First electron affinity
- lutetium: 0.24 eV
- hafnium: 0.18 eV